Simulation summary

Na2TlGaSe6 [Cm] / HISS / computed lowest direct bandgap: 1.110 eV
AlBiO3 [C2/m], (001)-plane biaxial strain: +2%, cell clamped out of plane / HSE06 / computed lowest direct bandgap: 4.442 eV / energy difference ΔE with respect to the unstrained lattice: 7.371 meV per atom / half-trace of the in-plane stress tensor (compression negative): 4.617 GPa
SrMg2As2 [I4/mmm] / r²SCAN / computed lowest direct bandgap: 1.563 eV
RuBiSb [P21/c] / HSE12s (remark: doubtful) / computed lowest direct bandgap: 0.625 eV
LiNbPtZn [F-43m] / evGW0@PBEsol / computed lowest direct bandgap: 1.351 eV
LaScIn2O6 [R-3], +1.6% axial strain along [11-20] at fixed cross-section / LDA / computed lowest direct bandgap: 2.730 eV
BiSbSe2Te [P21/m], at 1 GPa / HSE06+D3(BJ) / computed lowest direct bandgap: 0.688 eV; vs experimental value: BiSbSe2Te (alloy, R-3m) at ambient pressure: band gap = 0.26 eV (5 K, onset of infrared transmittance)
Na2PdH6 [Fm-3m] / HSE12s / computed lowest direct bandgap: 4.735 eV / harmonic average of the effective mass of holes over crystal directions: 0.964 m0
CsMgAgS2 [Cmme], (010)-plane biaxial strain: -1.5% / HISS+SOC / computed lowest direct bandgap: 3.635 eV / energy difference ΔE with respect to the unstrained lattice: 2.009 meV per atom / half-trace of the in-plane stress tensor (compression negative): -0.788 GPa
Al3P2As [C222], at 4.5 GPa / r²SCAN0 / computed lowest direct bandgap: 2.932 eV
Ba2LuAuO6 [Fm-3m] / PBEsol / computed lowest direct bandgap: 1.559 eV
ordered Sn2Si2H3Cl5 [P-1] / HSE06+D3 / computed lowest direct bandgap: 4.268 eV
zinc-blende CdSe [F-43m] / DD-RSH-CAM / computed lowest direct bandgap: 1.583 eV; vs experimental value: band gap = 1.7 eV (zincblende, 300 K)
Sc6MoO12 [R-3] / DD-r²SCANH / computed lowest direct bandgap: 4.275 eV
LuInF4 [C2/c] / DD-RSH-CAM / computed lowest direct bandgap: 4.792 eV
Al2NP [Pmn21], +3% biaxial strain in the (001) plane, other dimensions held / evGW0@r²SCAN / computed lowest direct bandgap: 1.451 eV
montroydite (HgO) [Pnma], +1.12% shear strain between [100] and [001] / HSE12 / computed lowest direct bandgap: 3.459 eV
Y2OS2 [P4/nmm] / r²SCAN (remark: doubtful: the gap is so narrow that the bands may be crossed or inverted) / computed lowest direct bandgap: 0.121 eV
SnPb2TeO4Br2 [Amm2], (100)-plane biaxial strain: +2.4%, cell clamped out of plane / r²SCAN / computed lowest direct bandgap: 1.991 eV
Ba2AuP [Fm-3m], (111)-plane biaxial strain: +0.75% / LDA / computed lowest direct bandgap: 0.776 eV
ordered Mg0.25Zn0.25Cd0.5Te [Cm], (010)-plane biaxial strain: +3%, cell clamped out of plane / DD-r²SCANH / computed lowest direct bandgap: 1.986 eV
ordered Cs2AgP0.5As0.5 [Amm2], (100)-plane biaxial strain: +1.6% / PBEsol / computed lowest direct bandgap: 0.954 eV
Zr2TiPt3GeSi2 [Imm2] / HSE06 / computed lowest direct bandgap: 1.882 eV
CdGeI4 [C2/m], at 8 GPa / HSE06 / computed lowest direct bandgap: 2.468 eV
LiTaO3 [Pnma], at 6 GPa / PBEsol / computed lowest direct bandgap: 3.055 eV; vs experimental value: LiTaO3 (R3c) at ambient pressure: smallest direct gap = 4.9 eV (298 K)
KH4WNS4 [I-4] / HISS / computed lowest direct bandgap: 3.249 eV
ordered In0.5Ga0.5S0.5Se0.5 [R3m], (0001)-plane biaxial strain: -3% / LDA (VWN) / computed lowest direct bandgap: 0.895 eV
MgS [P42/mnm] / HSEsol / computed lowest direct bandgap: 4.361 eV
antimonselite (Sb2Se3) / PBEsol+D3(BJ) / computed lowest direct bandgap: 0.893 eV; vs experimental value: smallest direct gap = 1.22 eV
Zn4InGaO7 [P63/mmc], +2% uniaxial deformation along [1-100] / RS-DDH / computed lowest direct bandgap: 3.363 eV
ordered PbSe0.5Te0.5 [R3m] / SOGGA / computed lowest direct bandgap: 0.819 eV; vs experimental value: PbSe0.5Te0.5 (alloy, Fm-3m): band gap = 0.3 eV (300 K, optical gap)
(1 0 0)-oriented ordered In0.6Ga0.4As0.4Sb0.6 surface [I-4m2], slab thickness = 8.7 Å / HSE06 / computed lowest direct bandgap: 0.920 eV